[r2SCAN+rVV10] I1 O1 Sc1 (space group C2/m): gap slope with pressure = 3.7 meV/GPa, theoretical gap slope with log volume = -0.11 eV, theoretical least direct gap slope with log volume = -1.42 eV, hydrostatic bulk modulus = 29.0 GPa
[r2SCAN+U+rVV10] FeC6O4Cl2·3H2O (space group C2/c): gap slope with pressure = -101 meV/GPa, theoretical gap slope with log volume = 2.30 eV, theoretical least direct gap slope with log volume = 1.57 eV, log moment slope with log volume = -0.15, hydrostatic bulk modulus = 22.8 GPa
[r2SCAN] Ba1 Bi1 I1 O6 (space group P312): gap slope with pressure = 22.6 meV/GPa, theoretical gap slope with log volume = -1.41 eV, theoretical least direct gap slope with log volume = -1.41 eV, hydrostatic bulk modulus = 62.4 GPa
[r2SCAN] I6 O18 Rb2 Zr1 (space group R-3): gap slope with pressure = -76.5 meV/GPa, theoretical gap slope with log volume = 2.00 eV, theoretical least direct gap slope with log volume = 0.76 eV, hydrostatic bulk modulus = 26.1 GPa
[r2SCAN] Cl1 Nd3 O8 Si2 (space group C2/c) (remark: 4f levels left out): gap slope with pressure = 40.9 meV/GPa, theoretical gap slope with log volume = -4.70 eV, theoretical least direct gap slope with log volume = -4.70 eV, hydrostatic bulk modulus = 115 GPa
[r2SCAN+U] Ba3 Ge4 Mn2 O14 (space group C2): gap slope with pressure = 10.4 meV/GPa, theoretical gap slope with log volume = -0.96 eV, theoretical least direct gap slope with log volume = -0.89 eV, log moment slope with log volume = 0.12, hydrostatic bulk modulus = 92.6 GPa
[r2SCAN+rVV10] Mo1 Nb1 S4 (space group Pm): gap slope with pressure = -30.4 meV/GPa, theoretical gap slope with log volume = 1.23 eV, theoretical least direct gap slope with log volume = 0.73 eV, log moment slope with log volume = 2.10, hydrostatic bulk modulus = 40.5 GPa
[r2SCAN] O24 P6 S1 Sr10 (space group P-3): gap slope with pressure = 26.9 meV/GPa, theoretical gap slope with log volume = -2.09 eV, theoretical least direct gap slope with log volume = -2.09 eV, hydrostatic bulk modulus = 77.5 GPa
[r2SCAN+rVV10] AgCuZnSnSe4 (space group I-4): gap slope with pressure = 29.9 meV/GPa, theoretical gap slope with log volume = -1.86 eV, theoretical least direct gap slope with log volume = -1.86 eV, hydrostatic bulk modulus = 62.1 GPa
[r2SCAN] Sr2Mg2P3 (space group C2/m): gap slope with pressure = -4.7 meV/GPa, theoretical gap slope with log volume = 0.26 eV, theoretical least direct gap slope with log volume = 0.18 eV, hydrostatic bulk modulus = 54.7 GPa
[r2SCAN] La2Ag2O2TeSe (space group P4mm): gap slope with pressure = 41.6 meV/GPa, theoretical gap slope with log volume = -2.85 eV, theoretical least direct gap slope with log volume = -2.85 eV, hydrostatic bulk modulus = 68.6 GPa
[r2SCAN] Ag1 F1 O1 (space group P-1): gap slope with pressure = -48.7 meV/GPa, theoretical gap slope with log volume = 0.88 eV, log moment slope with log volume = 0.09, hydrostatic bulk modulus = 18.0 GPa
[r2SCAN+U] Ca1 F6 Mg1 Mn1 (space group P-31c): gap slope with pressure = -15.5 meV/GPa, theoretical gap slope with log volume = 1.22 eV, theoretical least direct gap slope with log volume = 1.25 eV, log moment slope with log volume = 0.00, hydrostatic bulk modulus = 78.6 GPa
[r2SCAN+U] Co3 O16 P4 Sb1 (space group Pm): gap slope with pressure = -15.1 meV/GPa, theoretical gap slope with log volume = 0.86 eV, theoretical least direct gap slope with log volume = 0.88 eV, log moment slope with log volume = 0.00, hydrostatic bulk modulus = 56.8 GPa
[r2SCAN+rVV10] C4H4CuN4O6 (space group Pmna): gap slope with pressure = 6.7 meV/GPa, theoretical gap slope with log volume = -0.18 eV, theoretical least direct gap slope with log volume = -0.28 eV, log moment slope with log volume = 0.10, hydrostatic bulk modulus = 26.8 GPa
[r2SCAN+rVV10] C6H8CuIN2 (space group P21/c): gap slope with pressure = -71.8 meV/GPa, theoretical gap slope with log volume = 1.19 eV, theoretical least direct gap slope with log volume = 0.87 eV, hydrostatic bulk modulus = 16.6 GPa
[r2SCAN+U] Cr1 O6 Y3 (space group R-3): gap slope with pressure = 16.0 meV/GPa, theoretical gap slope with log volume = -2.55 eV, theoretical least direct gap slope with log volume = -2.55 eV, log moment slope with log volume = 0.16, hydrostatic bulk modulus = 159 GPa
[r2SCAN] 15R-ZnS (space group R3m): gap slope with pressure = 59.0 meV/GPa, theoretical gap slope with log volume = -4.62 eV, theoretical least direct gap slope with log volume = -4.62 eV, hydrostatic bulk modulus = 78.4 GPa [expt.: ZnS (phase not stated): pressure slope of the gap 64 meV/GPa; ZnS (sphalerite, F-43m): bulk modulus 75.2 GPa]
[r2SCAN] Ba1 O6 P2 (space group P21/c): gap slope with pressure = 68.1 meV/GPa, theoretical gap slope with log volume = -3.90 eV, theoretical least direct gap slope with log volume = -3.90 eV, hydrostatic bulk modulus = 57.3 GPa
[r2SCAN+U] VO2 (space group C2/m): gap slope with pressure = -10.8 meV/GPa, theoretical gap slope with log volume = 1.36 eV, theoretical least direct gap slope with log volume = 1.36 eV, log moment slope with log volume = 0.45, hydrostatic bulk modulus = 126 GPa [expt.: VO2 (monoclinic M1, P21/c): bulk modulus 213 GPa (300 K, high-pressure powder XRD)]
[r2SCAN+U] Cr1 O7 P2 Zn1 (space group P-1): gap slope with pressure = -14.4 meV/GPa, theoretical gap slope with log volume = 1.60 eV, theoretical least direct gap slope with log volume = 1.95 eV, log moment slope with log volume = 0.05, hydrostatic bulk modulus = 111 GPa
[r2SCAN+U] Cr1 O6 Sb1 Zn2 (space group P21/m): gap slope with pressure = 17.3 meV/GPa, theoretical gap slope with log volume = -3.48 eV, theoretical least direct gap slope with log volume = -2.79 eV, log moment slope with log volume = 0.15, hydrostatic bulk modulus = 202 GPa
[r2SCAN+U] NaTiP2O7 (space group P21/c): gap slope with pressure = 7.3 meV/GPa, theoretical gap slope with log volume = -0.47 eV, theoretical least direct gap slope with log volume = -0.83 eV, log moment slope with log volume = 0.01, hydrostatic bulk modulus = 65.2 GPa
[r2SCAN+rVV10] Bi2 S2 Te1 (space group R3m): gap slope with pressure = -148 meV/GPa, theoretical gap slope with log volume = 4.63 eV, theoretical least direct gap slope with log volume = 4.63 eV, hydrostatic bulk modulus = 31.2 GPa